Computed values

Calculations on tetragonal NbFeSn₂O₆ in P4/mmm, #123 (at 3 GPa) with PBEsol yield an average volume per atom of 11.8 Å3/atom.
With PBE linear response, we obtain for tetragonal RuMn₂P₂ in P4₂/nmc, #137 (transition: Curie) a Curie-Weiss temperature from linear response of 1265 K and a width of the magnon spectrum calculated by linear response of 373 meV.
With MEAM (force field), we obtain for Pd (-3% biaxial strain in the (001) plane) an E_strained − E_unstrained of 14.77 meV per atom and a mean in-plane normal stress in the tension-positive convention of -5.846 GPa.
With r2SCAN+rVV10, we obtain for tetragonal BiLaOS₂ an exfoliation energy (E_exf) of 35.9 meV/Å^2 and an exfoliation energy without dispersion correction of 19.3 meV/Å^2.
Calculations on orthorhombic MoRbCsSe₄ in Pnma, #62 with r2SCAN+rVV10 yield a net spin moment of 0.00 μB/atom.
With r2SCAN+rVV10, we obtain for orthorhombic Sn₂Pb₂AuRb₃ in Pmmn, #59 a mass density of 5.86 g/cm3 and an atomization energy per atom of 2.79 eV/atom.
With r²SCAN, we obtain for monoclinic ZrHfSr₂O₆ in P2₁/c, #14 a theoretical minimum direct band gap of 4.47 eV.
Calculations on tetragonal Pt₂B₂Xe in I4/mmm, #139 (no spin) with r2SCAN+rVV10 yield a mass density of 7.35 g/cm3, an atomization energy per atom of 4.62 eV/atom and a Fermi-level density of states of 0.49 per eV per atom.
Calculations on Zr3Nb2Ge3B in P63/mcm with a learned potential, Reuss's bound at 300 K, on a structure that the potential relaxed and DFT didn't yield a Reuss-averaged bulk modulus BR at 300 K (ML potential) of 163.4 GPa.
With PBEsol, we obtain for beta-SiC (+4.5% biaxial strain in the (110) plane) a bulk modulus B of 159 GPa. In the lab, unstrained SiC (cubic, F-43m) shows a bulk modulus of 210 GPa (polycrystal, 293 K).
With r²SCAN, we obtain for Li2MgCl4 in Imma a theoretical minimum direct band gap of 6.27 eV.
With PBEsol, we obtain for rhombohedral ordered Mg₀.₅Zn₀.₅Se in R3̄m, #166 a c33 of 133.0 GPa, a c44 of 33.27 GPa, a Poisson's ratio (Hill) of 0.292, a speed of sound (longitudinal, polycrystalline) of 4.748 km/s, a transverse wave speed cT in a polycrystalline solid of 2.574 km/s and a Debye temperature (elastic) of 318.6 K.
Calculations on monoclinic Fe₃O₅ in C2/c, #15 with r2SCAN+U yield a spontaneous magnetization of 0.00 T.
Calculations on rhombohedral ordered Ba₀.₆Sr₀.₄F₂ in R3̄m, #166 with PBEsol yield a theoretical band gap Eg of 6.75 eV.
Calculations on hexagonal Rh₆GdSb₄ in P6̄m2, #187 with r²SCAN yield a net spin moment of 0.00 μB/atom.
Calculations on orthorhombic Cd₅Mg₄Ca₂ in Ibam, #72 with r²SCAN yield a net spin moment of 0.00 μB/atom.
Calculations on orthorhombic IrNiLiO₄ in Imma, #74 with r2SCAN+U yield a ΔHf of -1.32 eV/atom.
Calculations on orthorhombic Cu₃Sr₂O₅ in Cmmm, #65 with r²SCAN yield a minimum plasma energy over polarizations of 0.53 eV, a fraction of incident solar radiation absorbed by a flat surface of 56 %, a localized surface plasmon resonance quality factor −ε1/ε2 at 633 nm of 0.00, a power reflection coefficient at 633 nm of 29 % and a visible light transmittance of a film 10 nm thick of 81 %.
With r2SCAN+U, we obtain for orthorhombic FeCdRb₂F₆ in Immm, #71 a maximum magnetic moment on an individual atom of 3.48 Bohr magnetons, a spontaneous magnetization of 0.00 T and a lowest energy among non-FM spin configurations, referenced to FM of -3 meV per magnetic atom.
Calculations on Rb5TeCl3 in P4/nmm with HSE06 yield a theoretical band gap Eg of 2.96 eV.
Calculations on ThBN in Cmcm with linear response in PBEsol yield an electron-phonon coupling constant λ of 0.31.
Calculations on LuCoAl in Pnma with r²SCAN yield a mass density of 8.68 g/cm3, an E_compound − E_competing phases of 13 meV per atom, an atomization energy per atom of 4.62 eV/atom and a Fermi-level density of states of 0.55 per eV per atom.
Calculations on tetragonal YbOCl in P4/nmm, #129 with r²SCAN yield a maximum magnetic moment on an individual atom of 0.90 Bohr magnetons, a spontaneous magnetization of 0.00 T and a lowest energy among non-FM spin configurations, referenced to FM of -1 meV per magnetic atom. As measured, YbOCl (layered trigonal R-3m) has a saturation moment per atom of 0.5667 μB (single crystal, in a saturating field, in the basal plane, 1.8 K, vibrating sample magnetometry).
Calculations on monoclinic SOCl₄ in Cm, #8 with r2SCAN+D4 yield a mass density of 1.84 g/cm3 and an E_compound − E_competing phases of 34 meV per atom.